NaTiTaO5 [C2/c] | r²SCAN+U | net spin moment 0.00 μ_B/atom
Cd2SbP2I [C2/c] | r²SCAN+rVV10 | static dielectric constant 14.9
BeAl2C2 [Pnma] | r²SCAN | enthalpy of formation -0.21 eV atom⁻¹
B2NP [Pmc2_1] | PET-OMat-S (machine-learned potential) | lowest zone-center optical phonon frequency (negative if imaginary) 247.8 cm⁻¹
Cs2FeF4 [I4/mmm] | r²SCAN+U | density 4.85 g cm⁻³ | energy relative to the most stable decomposition products -39 meV/atom
Zr15O2 [P-3] | r²SCAN | net spin moment 0.00 μ_B/atom
ThLa2O4Te [P4/mmm] | a fit to the RPA's screening (on r²SCAN's bands) | range-separation parameter of the model dielectric function 1.34 Å⁻¹
P3N3Br6 [R3m] | r²SCAN+D4 | enthalpy of formation -0.38 eV atom⁻¹
Y2PCl2 [R-3m] | r²SCAN+rVV10, from the optical spectrum | Drude plasma frequency 3.53 eV
Ga2BeMo [I4/mmm] | r²SCAN | calculated energy band gap 0.00 eV
Cs2Cl [R-3m] | vdW-DF-cx | density 2.69 g cm⁻³ | total DOS at the Fermi energy 0.40 per eV per atom
W3MoSe8 [Pmm2] | HSE06@PBE | calculated lowest direct bandgap 1.545 eV
Rh3ScH2 [R3m] | r²SCAN | net spin moment 0.00 μ_B/atom
rutile SnO2 [P4_2/mnm], substitutional P impurity at the O site (PO), 1 in 16 | GGA-PBEsol | lattice parameter a 4.878 Å | lattice parameter c 3.269 Å | average distance from the dopant site to its 3 nearest neighbors 2.384 Å | volume change per atom 6.102 %
PdSe [P42/mmc] | GGA-PBEsol | incompressibility 83 GPa
Cu4NaAs2 [R-3m] | r²SCAN+rVV10 | mean atomic volume 15.9 Å^3/atom
fcc Ir [Fm-3m] | r²SCAN | mean atomic volume 14.3 Å^3/atom [measured: volume 14.15 Å³/atom (diffraction)]
CdCl2 [P-4m2], 2D slab, 3 layers | r²SCAN+rVV10 (remark: doubtful: the cell may not be fully relaxed) | cleaving energy 0.23 J/m²
InScN2 [P-4m2], on the lattice of InGaN2 | GGA-PBEsol | lowest zone-center optical phonon frequency (negative if imaginary) 130.5 cm⁻¹ | average ε_∞ 6.627 | direction-averaged n(0) 2.574
tetrataenite (FeNi) | GGA-PBEsol | DOS near E_F (about ±0.2 eV) 0.636 states/eV per atom | average electron speed at the Fermi level 4.566 10⁵ m/s | spin polarisation in the vicinity of the Fermi level -31.93 % | arithmetic mean of the Voigt and Reuss shear moduli 101.2 GPa | E_VRH 260.6 GPa | elastic stiffness coefficient c11 385.0 GPa
CsH2PO4 [P21] | GGA-PBE | density 3.05 g cm⁻³ | energy relative to the most stable decomposition products -17 meV/atom | energy of cohesion 4.49 eV atom⁻¹ [measured: CsH2PO4 (monoclinic, P21/m): density 3.2 g/cm³]
VP2O7 [Fdd2] | r²SCAN+rVV10 | max. AM spin splitting 0.00 eV | average AM spin splitting 0.001 eV | E(lowest non-altermagnetic order) − E(lowest altermagnetic order) 0.3 meV per magnetic atom
NiSe3I2 [P-1] | HSE | calculated E_g (direct) 1.60 eV
ZnSrO2 [Pnma] | r²SCANh | calculated energy band gap 3.67 eV [measured: ZnSrO2 (Pnma): band gap 3.95 eV (nanostructure, optical absorption edge)]